DFT results

| Formula | Symmetry | Case | Theory | Remark | Result | measured |
|---|---|---|---|---|---|---|
| In2Al2P3As | P-4m2 | +1.5% uniaxial strain along [110] | DFT-PBEsol | - | lowest ω<sub>opt</sub>(Γ) (< 0 if imaginary) 49.40 cm^-1 | - |
| Ag1 Cl3 Rb2 | No. 62 | - | r²SCAN+rVV10 | - | volume 29.6 Å³ per atom | - |
| Bi1 Fe2 O6 Sc1 | No. 146 | - | r²SCAN+U shifted to the HSE06 gap | - | zero-frequency electronic refractive index 2.37; clamped-ion dielectric permittivity ε(∞) 5.60; index of refraction at 589 nm 2.49; zero-frequency electronic birefringence Δn(0) 0.072; Δn(589 nm) 0.089; Abbe number 13 | - |
| P1 Si1 Zn1 | No. 8 | - | r²SCAN+rVV10 | - | interband absorption edge 1.69 eV; solar absorptance at zero transmittance 66 %; light transmittance τ<sub>v</sub> of a 10 nm layer 51 %; width of the photon-energy range with hyperbolic dispersion 0.00 eV; avg. Im ε<sub>inter</sub> for λ from 800 to 2500 nm 0.77 | - |
| Ba(OH)2·H2O | Pmc21 | - | DFT-HSE06 | - | calculated E<sub>g</sub> 6.16 eV | - |
| Br6 Nd4 S3 | No. 15 | - | r²SCAN+rVV10 | - | elastic modulus c<sub>11</sub> 72.8 GPa; elastic modulus c<sub>12</sub> 36.1 GPa; elastic modulus c<sub>13</sub> 33.8 GPa; elastic modulus c<sub>22</sub> 70.7 GPa; elastic modulus c<sub>23</sub> 48.1 GPa; elastic modulus c<sub>33</sub> 93.3 GPa | - |
| amorphous Si2N2O | - | Pb on Si's site | DFT-HSE06 | this method missed its lab check in oxides; a learned potential made the glass | site-to-site standard deviation of the vertical transition level (0 → -1) relative to the valence band maximum 0.40 eV; site-to-site standard deviation of the vertical transition level (-1 → 0) relative to the valence band maximum 0.45 eV; site-to-site standard deviation of the vertical transition level (-1 → -2) relative to the valence band maximum 0.41 eV | - |
| BaBi2F12 | P-1 | - | r²SCAN+rVV10 and r²SCAN | - | electron Fröhlich coupling constant 5.37; E<sub>b</sub> (electron polaron) 181 meV; m*<sub>pol</sub> (electron) 4.5 mₑ; mean polar LO phonon energy 31 meV | - |
| Ag1 Cs1 In3 Rb1 Te6 | No. 15 | - | DFT-r2SCAN | - | calculated E<sub>g</sub> 1.50 eV | - |
| Ag1 Hf1 Nb1 | No. 107 | - | DFT-r2SCAN | - | formation energy 0.08 eV/atom | - |
| Co1 Cu2 F9 | No. 12 | - | r²SCAN+U | - | V<sub>zz</sub> at the Cu nucleus -0.96 ×10²¹ V/m²; electric field gradient asymmetry η at the copper nucleus 0.08; magnitude of the Cu quadrupole coupling constant 5.12 MHz; highest nuclear quadrupole resonance frequency of copper 2.56 MHz; V<sub>zz</sub> at the Co nucleus 23.1 ×10²¹ V/m²; electric field gradient asymmetry η at the cobalt nucleus 0.11 | - |
| Au3 Cs1 Ga2 | No. 62 | - | DFT-r2SCAN | - | volume 23.0 Å³ per atom | volume = 22.58 Å³/atom (293 K, diffraction) |
| Y4Ti4Si3Ge | I4mm | - | DFT-PBEsol | - | lowest ω<sub>opt</sub>(Γ) (< 0 if imaginary) 111.0 cm^-1 | - |
| MgTe/Hg<sub>0.4375</sub>Mg<sub>0.5625</sub>Te heterojunction (substrate: CdTe(001)) | - | - | HSE06 with spin–orbit coupling | - | conduction band discontinuity ΔE<sub>c</sub> (positive if higher in Hg<sub>0.4375</sub>Mg<sub>0.5625</sub>Te) -1.084 eV; valence band discontinuity ΔE<sub>v</sub> (positive if higher in MgTe) -0.547 eV; calculated E<sub>g</sub>(MgTe) 2.935 eV; calculated E<sub>g</sub>(Hg<sub>0.4375</sub>Mg<sub>0.5625</sub>Te) 1.304 eV | - |
| Ta2Cr3Co | R-3m | - | DFT-r2SCAN | - | V<sub>zz</sub> at the Ta nucleus -2.80 ×10²¹ V/m²; electric field gradient asymmetry η at the tantalum nucleus 0.00; magnitude of the Ta quadrupole coupling constant 215 MHz; highest nuclear quadrupole resonance frequency of tantalum 46.0 MHz; V<sub>zz</sub> at the Cr nucleus 1.41 ×10²¹ V/m²; electric field gradient asymmetry η at the chromium nucleus 0.35 | - |
| Ni5 Pt5 Y2 | No. 47 | - | DFT-r2SCAN | - | ω<sub>p</sub> 4.32 eV; v<sub>F</sub>,rms 4.07 ×10⁵ m/s; bulk resistivity × electron mean free path 12.4 ×10⁻¹⁶ Ω m²; smallest intraband plasma frequency 3.72 eV; maximum Drude plasma frequency 5.06 eV; ρλ product along the best axis 9.27 ×10⁻¹⁶ Ω m² | - |
| ThSi2-type barium digermanide | - | - | DFT-r2SCAN | - | mean net atomic charge of Ba from Bader analysis 1.25 e; mean net atomic charge of Ge from Bader analysis -0.62 e | - |
| Fe4Ni15Cu | P4/mmm | - | DFT-r2SCAN | - | mean net atomic charge of Fe from Bader analysis 0.52 e; mean net atomic charge of Ni from Bader analysis -0.14 e; mean net atomic charge of Cu from Bader analysis 0.03 e | - |
| Cs2 Mo3 S3 Se3 W3 | No. 174 | - | G0W0@r²SCAN (with r²SCAN's spin-orbit coupling added) | - | calculated G0W0+SOC direct band gap 0.44 eV; calculated offset of the smallest direct gap above the band gap in G0W0 with SOC 0.00 eV | - |
| Ge2 Nb3(100) slab | No. 127 | t<sub>film</sub> = 3.4 Å | PET-OMat-S (machine-learned potential) | - | specific surface energy 2.15 J/m^2 | - |
| MgSi2B12 | Pnma | P on Si's site, site 4c at 0.42 0.25 0.1 | DFT-HSE06 | - | trap level E<sub>t</sub> − E<sub>v</sub> (+1/0) 2.55 eV; trap depth E<sub>c</sub> − E<sub>t</sub> (+1/0) 0.09 eV | - |
| B1 P1 Si2(100) slab | No. 122 | - | DFT-r2SCAN | - | specific surface energy 1.73 J/m^2 | - |
| As2 Cd1 Sr2 | No. 36 | n-type conduction | HSE06 with spin–orbit coupling | - | maximum S²σ/τ at 600 K for abs(S) ≥ 100 μV/K 3.9 ×10¹⁰ W/(m K² s); maximum S²σ/τ at 900 K for abs(S) ≥ 100 μV/K 8.7 ×10¹⁰ W/(m K² s) | - |
| Co<sub>0.75</sub>Cr<sub>0.25</sub>Si | No. 198 | configurationally random alloy | DFT-r2SCAN | - | average first-neighbour Co–Co interatomic distance 2.73 Å; mean nearest-neighbour Co–Cr distance 2.75 Å; mean nearest-neighbour Co–Si distance 2.38 Å; average first-neighbour Cr–Cr interatomic distance 2.65 Å; mean nearest-neighbour Cr–Si distance 2.42 Å | - |
| Ba3 Pd4 Zn4 | No. 217 | - | DFT-PBEsol | - | bulk modulus B 67 GPa | - |
| Cu3 In1 Pd4 | No. 139 | - | DFT-r2SCAN | - | ε<sub>2</sub> at 0.5 eV excluding the intraband (Drude) term 51; ε<sub>2</sub> at 0.75 eV excluding the intraband (Drude) term 25; ε<sub>2</sub> at 1 eV excluding the intraband (Drude) term 30; ε<sub>2</sub> at 1.25 eV excluding the intraband (Drude) term 25; ε<sub>2</sub> at 1.5 eV excluding the intraband (Drude) term 22; ε<sub>2</sub> at 2 eV excluding the intraband (Drude) term 17 | - |
| sylvanite (AgAuTe<sub>4</sub>) | - | - | r²SCAN+D4 | - | a-axis lattice constant 8.947 Å; b 4.545 Å; c-axis length 10.210 Å; crystallographic angle β 123.99 deg | b = 4.478 Å (X-ray structure refinement, on the paper's own axes) |
| Ca2Pd9Sn3 | Cmcm | - | DFT-r2SCAN | - | ω<sub>p</sub> 3.50 eV; v<sub>F</sub>,rms 4.45 ×10⁵ m/s; bulk resistivity × electron mean free path 19.3 ×10⁻¹⁶ Ω m²; smallest intraband plasma frequency 3.21 eV; maximum Drude plasma frequency 3.76 eV; ρλ product along the best axis 17.8 ×10⁻¹⁶ Ω m² | - |
| La1 Rh3 Si2(10-10) slab | No. 191 | terminated by a half layer of LaRh, with Si beneath | DFT-r2SCAN | - | surface relaxation Δz of the outer La atoms (relative to the slab center, outward positive) -0.36 Å; surface relaxation Δz of the outer Rh atoms (relative to the slab center, outward positive) -0.18 Å | - |
| Ir3 Zn1 | No. 123 | - | rev-vdW-DF2 | - | lowest ω<sub>opt</sub>(Γ) (< 0 if imaginary) 100.4 cm^-1 | - |
| C15 ZrCo2 | Fd-3m | - | DFT-r2SCAN | - | perceptual lightness L* 81; CIELAB a* 1; CIELAB b* (+ yellow, − blue) -1; colour coordinate C* (CIELAB) 2 | - |
| O9 Pb3 Ti2 Zr1 | No. 8 | - | DFT-r2SCAN | - | P<sub>s</sub> 93.0 μC cm⁻²; upper-bound estimate of the polarization reversal barrier E<sub>b</sub> 22.5 meV per atom; polar well depth ΔE per atom (upper bound) 22.5 meV per atom; upper bound on the ideal switching field 4.7 MV/cm; nonpolar reference energy per atom above the polar state 22.5 meV per atom | - |